{"formula": "CuRh5V4", "sg": "P4/mmm", "xc": "r²SCAN", "E above hull [meV atom⁻¹]": 58, "E_coh per atom [eV per atom]": 5.32, "DOS at the Fermi level [per eV per atom]": 0.84, "bare Sommerfeld coefficient [mJ/(mol K²)]": 19.7, "density ρ [g/cc]": 9.69}
{"formula": "cubic Laves phase YCo2", "sg": "Fd-3m", "case": "-0.8% biaxial strain in the (111) plane", "xc": "PBEsol+DMFT", "electronic heat capacity coefficient [mJ/(mol K²)]": 11.772, "lab value": "unstrained YCo2 (Fd-3m): Sommerfeld coefficient 36.3 mJ/(mol K²)"}
{"formula": "Ni4Pd4Pt", "sg": "I4/mmm", "case": "(110) slab, 11.3 Å thick film", "xc": "PBEsol+DMFT", "electronic heat capacity coefficient [mJ/(mol K²)]": 114.30}
{"formula": "Hf6Al7", "sg": "R-3m", "xc": "r²SCAN", "E above hull [meV atom⁻¹]": 0.0, "E_coh per atom [eV per atom]": 5.36, "DOS at the Fermi level [per eV per atom]": 0.39, "bare Sommerfeld coefficient [mJ/(mol K²)]": 11.8, "density ρ [g/cc]": 8.86, "energy of formation including the spin-orbit interaction [eV per atom]": -0.490}
{"formula": "BeCuSe2", "sg": "I-42d", "case": "+1% uniaxial deformation along [110], cell otherwise fixed", "xc": "PBEsol+DMFT", "electronic heat capacity coefficient [mJ/(mol K²)]": 7.592}
{"formula": "IrTeSe", "sg": "P3m1", "xc": "r2SCAN+rVV10", "E above hull [meV atom⁻¹]": 96, "E_coh per atom [eV per atom]": 4.55, "DOS at the Fermi level [per eV per atom]": 0.65, "bare Sommerfeld coefficient [mJ/(mol K²)]": 4.59, "density ρ [g/cc]": 10.04, "energy of formation including the spin-orbit interaction [eV per atom]": -0.288}
{"formula": "Al5Ti", "sg": "P6322", "xc": "r²SCAN", "E above hull [meV atom⁻¹]": 89, "E_coh per atom [eV per atom]": 3.98, "DOS at the Fermi level [per eV per atom]": 0.40, "bare Sommerfeld coefficient [mJ/(mol K²)]": 5.64, "density ρ [g/cc]": 3.17}
{"formula": "V3C2N", "sg": "Immm", "case": "(001) plane strained biaxially by +1%", "xc": "PBEsol+DMFT", "electronic heat capacity coefficient [mJ/(mol K²)]": 12.120}
{"formula": "Sc2Mn3Ga", "sg": "R-3m", "case": "at 5 GPa", "xc": "PBEsol+DMFT", "electronic heat capacity coefficient [mJ/(mol K²)]": 19.170}
{"formula": "NiAg4Al5", "sg": "P3m1", "xc": "PBEsol+DMFT", "electronic heat capacity coefficient [mJ/(mol K²)]": 7.71}
{"formula": "Sc2Zr2Ta7C9", "sg": "R-3m", "xc": "r2SCAN, harmonic", "upper edge divided by lower edge of the lowest-frequency gap in the r2SCAN phonon spectrum (set to 1 without a gap)": 1.29, "zero-point energy (r2SCAN) [meV atom⁻¹]": 68.8, "S_vib(298 K, r2SCAN) [J/(mol K)]": 384}
{"formula": "Al4BaO7", "sg": "Pnma", "xc": "r²SCAN", "isochoric molar heat capacity at 50 K [J/(mol K)]": 38, "isochoric molar heat capacity at 100 K [J/(mol K)]": 83, "isochoric molar heat capacity at 200 K [J/(mol K)]": 152, "isochoric molar heat capacity at 298 K [J/(mol K)]": 200, "isochoric molar heat capacity at 600 K [J/(mol K)]": 264, "isochoric molar heat capacity at 1000 K [J/(mol K)]": 286}
{"formula": "AuSrBaP", "sg": "F-43m", "xc": "r2SCAN+rVV10", "vib. entropy (50 K) [J/(mol K)]": 38.4, "vib. entropy (100 K) [J/(mol K)]": 86.8, "vib. entropy (200 K) [J/(mol K)]": 148.8, "vib. entropy (298 K) [J/(mol K)]": 187.2, "vib. entropy (600 K) [J/(mol K)]": 256.0, "vib. entropy (1000 K) [J/(mol K)]": 306.8}
{"formula": "In3PAsSb", "sg": "P3m1", "xc": "GGA-PBEsol", "wavenumber of the lowest-lying optical phonon at the Brillouin zone centre (negative if imaginary) [1/cm]": 28.87, "orientation-averaged linear thermal expansion coefficient αL(300 K) [×10⁻⁶ K⁻¹]": 4.607, "α⊥c(300 K) [×10⁻⁶ K⁻¹]": 4.658, "linear expansion coefficient α∥c at 300 K [×10⁻⁶ K⁻¹]": 4.505, "thermodynamic Grüneisen parameter γth at 300 K": 0.542, "Cp(300 K) [J/(mol K)]": 142.08}
{"formula": "FeYI", "sg": "P-3m1", "case": "at the lattice parameters of YGaI", "xc": "PBEsol+DMFT", "electronic heat capacity coefficient [mJ/(mol K²)]": 18.168}
{"formula": "Co4Ni", "sg": "I4/m", "xc": "r²SCAN", "E above hull [meV atom⁻¹]": 27, "E_coh per atom [eV per atom]": 4.70, "DOS at the Fermi level [per eV per atom]": 0.90, "bare Sommerfeld coefficient [mJ/(mol K²)]": 10.60, "density ρ [g/cc]": 9.14}